Computed values

DFT-PBEsol gives Fe3Si (space group Pm-3n) (on the lattice of V3Si) an elastic stiffness constant C44 of 55.45 GPa, a maximum atom-resolved spin moment of 2.389 μ_B, a Poisson's ratio (Hill) of 0.215, a vL (polycrystal) of 5.545 km s⁻¹, a speed of sound (shear waves, polycrystal) of 3.339 km s⁻¹ and a Debye characteristic temperature from elastic data of 472.9 K. Measurements on unstrained Fe3Si (DO3, Fm-3m) find an ordered moment of 2.23 μB (for Fe, D site, 8 nearest Fe neighbours, neutron diffraction). Measurements on unstrained Fe3Si (Fm-3m) find a Debye temperature of 435 K.

PBE0 predicts that zinc-blende Si₀.₅Ge₀.₅ ((001) biaxial strain, ε = -0.5%) has a calculated smallest valence-to-conduction band gap at the same k-point of 3.474 eV.

DFT-PBEsol predicts that α-Ta₂C (space group P3̄m1, No. 164) (+3% uniaxial deformation along [0001], cell otherwise fixed) has a density of states N(E) averaged over approximately EF ± 0.2 eV of 0.229 states/eV per atom, a ρ × λ (directional average) of 24.93 10⁻¹⁶ Ω m², a ρλ figure of merit for basal-plane transport of 26.39 10⁻¹⁶ Ω m², a ρ × λ parallel to the c axis of 22.45 10⁻¹⁶ Ω m², an energy relative to the unstrained structure of 18.73 meV per atom and an applied uniaxial stress (σ > 0 for tension) of 14.03 GPa.

PET-OMAD-S (machine-learned potential) gives AlCu (space group P3m1) a mean atomic volume of 13.5 Å3/atom. When AlCu (C2/m) is measured, the volume is 14.03 Å³/atom (diffraction).

DFT-PBEsol predicts that AlTi (space group P6₃/mmc, No. 194) has a B0 of 111 GPa. In experiments on AlTi (γ, P4/mmm), the bulk modulus is 111 GPa.

the study of a defect (r²SCAN, against HSE06's band edges) gives H in an interstitial position (Hᵢ) in CuAlTe₂ (space group Cmmm, No. 65) a mid-gap defect formation energy in the most favourable chemical-potential limit of 1.60 eV.

DFT-r2SCAN gives Mo₂CSi (space group P6̄m2, No. 187) a frequency of the lowest Γ-point optical mode (negative values denote imaginary frequencies) of 190.1 cm^-1, a basal-plane ρe-ph at 300 K of 29.64 μΩ-cm, a c-axis ρe-ph at 300 K of 15.93 μΩ-cm, a dimensionless electron–phonon coupling λel-ph of 0.350 and an electron mean free path (EMFP) at 300 K of 6.956 nm.

DFT-r2SCAN predicts that Fe₂NiPt (space group P4/mmm, No. 123) has a magnetic moment of 1.78 μ_B/atom.

PET-OMat-S (machine-learned potential) predicts that TiNbCN (space group I4₁md, No. 109) (remark: without LO-TO splitting) has a highest phonon wavenumber at q = 0 (without LO–TO splitting) of 637 cm^-1.

DFT-r2SCAN predicts that Bi₂HgSe₂Cl₄ (space group C2/m, No. 12) (remark: without LO-TO splitting) has a highest phonon wavenumber at q = 0 (without LO–TO splitting) of 251 cm^-1.

PBE+D3(BJ) predicts that 2H-SnS₂ ((0001) biaxial strain, ε = -1%) has a directionally averaged hole effective mass (harmonic mean) of 0.840 m_e, a G_VRH of 23.53 GPa, a VRH Young's modulus of 58.49 GPa, an elastic stiffness constant C11 of 134.9 GPa and an elastic stiffness constant C12 of 35.96 GPa.

HSEsol gives CuPt-ordered Ga2AsP (space group R3m) a mean atomic volume of 21.1 Å3/atom.

r²SCAN predicts that WSe2, doped with 10^20.65 cm⁻³ Nb, grown at 1100 °C with anion share 0.52 (remark: an upper limit) has a log10 of the compensating charge density in cm⁻³ of 12.

GW (G0W0 from PBE) gives rock-salt BaSe (space group Fm3̄m, No. 225) (+1% equibiaxial strain in (001), other strain components zero) a calculated E_gap of 3.04 eV. As measured, unstrained BaSe (Fm-3m) has a band gap of 3.7 eV.

DFT-PBE gives La₃Al₂Ge₂ (space group Immm, No. 71) a ρ of 5.56 g/cm³, an energy above the convex hull of competing phases of -7 meV per atom, a cohesive energy (E_coh) of 4.57 eV/atom and a density of states at the Fermi level of 0.52 per eV per atom.

r²SCAN+rVV10 gives Hg₂MoO₄·H₂O (space group P1, No. 1) a ΔHf of -1.26 eV/atom.

r²SCAN+SOC gives alpha-YC₂ (external pressure of 6 GPa) a calculated E_gap of 0.00 eV. Measurements on YC2 (CaC2 type (C11a), body-centred tetragonal, I4/mmm) at ambient pressure find a band gap of 0 eV (a metal, no gap).

DFT-r2SCAN predicts that PdAsP (space group P2₁3, No. 198) has a ρ of 6.92 g/cm³, an energy above the convex hull of competing phases of 47 meV per atom, a cohesive energy (E_coh) of 3.83 eV/atom and a density of states at the Fermi level of 0.05 per eV per atom.

DFT-r2SCAN predicts that SmVO₄ (space group I4₁/a, No. 88) (remark: 4f moments left out) has a magnetic moment of 0.00 μ_B/atom.

DFT-HSE06 gives PON (space group Pmmn, No. 59) a calculated min. direct gap of 4.38 eV.

DFT-PBEsol predicts that rhombohedral KNbO₃ has a frequency of the lowest Γ-point optical mode (negative values denote imaginary frequencies) of 179.3 cm^-1, a Tr(κL)/3 at 300 K of 8.203 W/m·K, a 300 K lattice thermal conductivity (LTC) transverse to the c axis of 8.362 W/m·K, a c-axis κ_lat at 300 K of 7.886 W/m·K and an isotropic average of the lattice thermal conductivity tensor at 300 K in the absence of isotopic disorder of 8.252 W/m·K. As measured, KNbO3 (orthorhombic, Amm2) has a thermal conductivity of 4 W/(m K).

r²SCAN+U gives K₂AgFeF₆ (space group Fm3̄m, No. 225) a magnetic moment of 0.00 μ_B/atom.

DFT-r2SCAN gives ordered Mg₀.₂₅Cd₀.₅Zn₀.₂₅Se (space group Amm2, No. 38) a lattice parameter along the a axis of 4.213 angstrom, a cell parameter along the b axis of 8.442 angstrom and a c lattice constant of 11.95 angstrom.

DFT-PBE gives monoclinic NaOH (space group P21/m) (-1% uniaxial strain along [100]) an energy relative to the unstrained structure of 0.336 meV per atom and an applied uniaxial stress (σ > 0 for tension) of -0.751 GPa.